First-principles data

Task: estimate the r2SCAN+rVV10 result for Rb2PBr5 (I4mm).
Answer: volume 34.2 Å³ per atom

Q: What does r²SCAN give for AuGe2 (C2/c)?
A: The volume is 22.4 Å³ per atom.

Task: estimate the r²SCAN result for BaY2O4 (Pnma).
Answer: volume 15.6 Å³ per atom

Task: estimate the r²SCAN result for Ag3Cu5 (Cmmm).
Answer: volume 13.7 Å³ per atom

Q: What does PBEsol+D3(BJ) give for AlTe (C2/m)?
A: The volume is 28.7 Å³ per atom.

Task: estimate the r²SCAN result for Pd13In9 (C2/m).
Answer: volume 17.4 Å³ per atom

Task: estimate the PBEsol result for HfTa2W8 (C2/m).
Answer: volume 16.3 Å³ per atom

Task: estimate the r²SCAN result for Sc2GaN3 (Pmn21).
Answer: volume 11.5 Å³ per atom

Task: estimate the r2SCAN0 result for PbAl2O4 (Ama2).
Answer: volume 14.0 Å³ per atom
Experimentally, it has a volume of 14.14 Å³/atom (diffraction).

Task: estimate the r2SCAN+U result for K3YPu2O9 (C2).
Answer: volume 15.5 Å³ per atom

Task: estimate the r2SCAN+U result for layered perovskite Rb2NiF4.
Answer: volume 16.4 Å³ per atom

Task: estimate the r2SCAN+rVV10 result for K3CePm2Se6 (C2/m).
Answer: volume 30.4 Å³ per atom

Task: estimate the PBEsol result for ScAgCuIn (F-43m) (+1% biaxial strain in the (001) plane).
Answer: volume 17.4 Å³ per atom

Task: estimate the rVV10 result for Hf2ZrS3Se3 (P3m1).
Answer: volume 24.3 Å³ per atom

Q: What does GFN1-xTB (tight binding) give for TiS (P-6m2)?
A: The volume is 15.7 Å³ per atom.
Experimentally, TiS (R-3m) has a volume of 14.86 Å³/atom (diffraction).

Q: What does HSE06 give for Ca2SnTe3 (C2/m)?
A: The volume is 32.6 Å³ per atom.

Q: What does r²SCAN give for BaCuF4 (Cmc21)?
A: The volume is 14.4 Å³ per atom.
In experiments on BaCuF4 (Cmc21), the volume is 14.46 Å³/atom (diffraction).

Q: What does r2SCAN+D3(BJ) give for GaPSiTe (P3m1)?
A: The volume is 24.8 Å³ per atom.

Task: estimate the r²SCAN result for TiCrB (C2/m).
Answer: volume 10.9 Å³ per atom

Task: estimate the r2SCAN+rVV10 result for K2Pu3Cl8 (C2/m).
Answer: volume 30.4 Å³ per atom

Task: estimate the HSE06 result for Cd3Hg3S4Se2 (P3m1).
Answer: volume 26.9 Å³ per atom

Task: estimate the r²SCAN result for BaN2 (C2/c).
Answer: volume 18.6 Å³ per atom
In experiments on it, the volume is 18.37 Å³/atom (295 K, diffraction).

Task: estimate the HSE06 result for CeCoGe3 (I4mm) (-0.5% uniaxial strain along [100]).
Answer: volume 17.4 Å³ per atom
As measured, unstrained CeCoGe3 (I4mm) has a volume of 18.34 Å³/atom (diffraction).

Q: What does r²SCAN give for Li2IrTeSe5 (P21/c)?
A: The volume is 21.3 Å³ per atom.

Task: estimate the HSE06 result for Hf2GeN4 (Pmma).
Answer: volume 12.2 Å³ per atom

Q: What does r2SCAN+rVV10 give for KPrSiSe4 (P21)?
A: The volume is 28.5 Å³ per atom.

Task: estimate the PET-OMat-S (machine-learned potential) result for Ti2V2C3 (R3m).
Answer: volume 10.7 Å³ per atom

Task: estimate the PET-MAD-S 1.6 (machine-learned potential) result for Ta3Mo (C2/m).
Answer: volume 17.5 Å³ per atom

Task: estimate the r²SCAN result for Ba2Ag4Sn3Sb (P-4m2).
Answer: volume 27.1 Å³ per atom

Task: estimate the r²SCAN result for LiAg3HfS4 (P-43m).
Answer: volume 24.1 Å³ per atom

Task: estimate the r²SCAN result for PdAu (R-3m).
Answer: volume 16.2 Å³ per atom

Task: estimate the r²SCAN result for LaZn3Al (I4mm).
Answer: volume 19.7 Å³ per atom